PET-OMat-S (machine-learned potential) gives zinc-blende AlP a mean atomic volume of 20.9 Å³ per atom. LDA gives Cs2TeI6 [Fm-3m] (remark: without LO-TO splitting) a highest phonon wavenumber at q = 0 (without LO–TO splitting) of 169 1/cm. r²SCAN+U+rVV10 gives monoclinic Cl6 Fe1 Nb1 [C2, no. 5] a maximum magnetic moment on an individual atom of 3.56 μB, a magnetisation μ0M of 0.18 T and an energy of the lowest non-ferromagnetic order relative to the ferromagnetic state of -5 meV per magnetic atom. LDA gives rock-salt NaCl a mean atomic volume of 20.5 Å³ per atom. When it is measured, the volume is 22.19 Å³/atom (diffraction). r²SCAN, from the Fermi surface gives AlB2-type ScB₂ a ⟨ωp⟩ of 5.57 eV. r²SCAN+rVV10 predicts that monoclinic As3 S6 Sb1 [Pc, no. 7] has a computed band gap Eg of 2.02 eV. r²SCAN+U gives monoclinic Cu1 Fe2 Li7 O10 [C2/m, no. 12] a mass per unit volume of 3.84 g/cm³ and a formation energy ΔEcp relative to the most competing phases of 17 meV per atom. GGA-PBE predicts that rhombohedral K1 S2 Y1 [R3̄m, no. 166] has a direction-averaged hole mass mh (harmonic mean) of 0.559 mₑ. r²SCAN+rVV10 predicts that tetragonal Pb1 Si1 Te4 Tl2 [I4̄2m, no. 121] has a formation energy of -0.30 eV/atom. r²SCAN+U predicts that Cs2NaNiF6 [C2/m] has a mass per unit volume of 4.61 g/cm³. rev-vdW-DF2 predicts that rock-salt TiC [Fm-3m] (+2.4% biaxial strain in the (001) plane) has a mean atomic volume of 10.5 Å³ per atom. When unstrained TiC (Fm-3m) is measured, the volume is 10.13 Å³/atom (diffraction). r²SCAN predicts that L12 ZrIr₃ has a mass per unit volume of 17.92 g/cm³, a formation energy ΔEcp relative to the most competing phases of -129 meV per atom, a cohesive energy of the solid of 7.57 eV/atom and a D(EF) of 0.63 per eV per atom. GGA-PBE gives zinc-blende InSb [F-43m] (-2% uniaxial strain along [110]) an E(ε) − E(0) of 2.320 meV per atom and a longitudinal stress in uniaxial tension (+) or compression (−) of -1.058 GPa. PBEsol with the coupling to phonons gives Pb6Sn [R-3m] a Sommerfeld coefficient of 17.57 mJ/(mol K²). vdW-DF-cx predicts that Mg2SnSiN4 [I-4] (-1% biaxial strain in the (001) plane) has a direction-averaged hole mass mh (harmonic mean) of 1.116 mₑ. HSE06 gives monoclinic I1 Mn1 Sb1 Se2 [C2/m, no. 12] a computed band gap Eg of 1.84 eV.